Simulation summary

Fe₂GeS₄ (iron thiogermanate) (space group No. 62) by r2SCAN and HSE06 → strongest IR peak position 371 cm-1, integrated IR intensity (strongest peak) 300 km/mol, total integrated IR intensity 2110 km/mol, highest LO frequency of the IR-active modes 430 cm-1
C5H12Cl2N4OZn (space group P-1) by r2SCAN+rVV10 → ΔE_f -0.4 eV/atom
Mg₃In₂GaAs₃Se₃ (space group No. 25) by HSE06 → ΔE_f -0.9 eV/atom
Ga2Ge7 (space group Pmma) by r²SCAN → mass per unit volume 5.47 g/cm3, energy relative to competing phases 45 meV/atom, atomisation energy per atom 3.60 eV/atom, density of states at the Fermi level 0.11 per eV per atom
ZnCN₂ (zinc carbodiimide) (space group No. 119) by LDA → V/N 12 Å³ per atom [measured: ZnCN2 (I-42d): volume 13.16 Å³/atom (293 K, diffraction)]
Ca6AuZn5 (space group Cmmm), (010) surface, 15.3 Å film by BEEF-vdW → vacuum work function 3.3 eV
KNp₃O₉ (space group No. 1) by r2SCAN+U → average Bader charge of K 0.91 e, average Bader charge of Np 2.86 e, average Bader charge of O -1.05 e
ScAl₃ deposited on BAs(001) by r2SCAN with HSE06 band edges (remark: this method failed its lab check) → E_c − E_F at the interface 0.97 eV, E_F − E_v at the interface 0.79 eV
Ba₂GdInS₅ (space group No. 36) by r2SCAN+rVV10 → average Bader charge of Ba 1.49 e, average Bader charge of Gd 1.91 e, average Bader charge of In 1.30 e, average Bader charge of S -1.24 e
ordered Mg₀.₂₅Cd₀.₅Zn₀.₂₅Te (space group No. 160) by MACE-MPA-0 (machine-learned potential) → B_0 36 GPa
CaHg2 (space group P6/mmm) by r²SCAN → real relative permittivity (n² − k²) at 633 nm -14, dielectric loss factor ε″ at 633 nm wavelength 17
Ag3PuI2F6 (space group C2/m) by r2SCAN+U → net magnetization 0.13 T
LaYCu₂O₄ (space group No. 164) by SevenNet-l3i5 (machine-learned potential) → single-crystal elastic constant C44 11.44 GPa, Poisson's ratio ν_H in the Hill approximation 0.385, longitudinal wave velocity of the polycrystalline aggregate 5.294 km s⁻¹, polycrystalline shear wave velocity 2.291 km s⁻¹, θ_D from elastic constants 299.2 K
TlPb₂LaSe₄ (space group No. 10) by r2SCAN shifted to the HSE06 gap + spin-orbit coupling → refractive index in the long-wavelength limit 3.52, high-frequency relative permittivity 12.4, refractive index at 589 nm 4.24, long-wavelength birefringence 0.081, Δn at 589 nm 0.190, absorption threshold for vertical transitions at α = 1 μm⁻¹ 0.97 eV
Ga₂O₃ glass, point defect Cuᵢ, mean over sites by HSE06 (remark: this method missed its lab check; a learned potential made the glass; only 1 of 6 sites gave a value) → E_vert(+2→+3) referenced to the valence band maximum -0.76 eV, vertical (Franck–Condon) +2 → +3 transition level below the CBM 4.63 eV, E_vert(0→+1) referenced to the valence band maximum 0.73 eV, vertical (Franck–Condon) 0 → +1 transition level below the CBM 2.94 eV, E_vert(0→-1) referenced to the valence band maximum 3.75 eV, vertical (Franck–Condon) 0 → -1 transition level below the CBM -0.07 eV
SiC (space group P3m1), electrons by HSE06 + spin-orbit coupling → Seebeck coefficient S at T = 900 K and doping concentration 1e+18 cm⁻³ -620 uV/K, Seebeck coefficient S at T = 900 K and doping concentration 1e+19 cm⁻³ -422 uV/K, Seebeck coefficient S at T = 900 K and doping concentration 1e+20 cm⁻³ -230 uV/K, Seebeck coefficient S at T = 900 K and doping concentration 1e+21 cm⁻³ -67 uV/K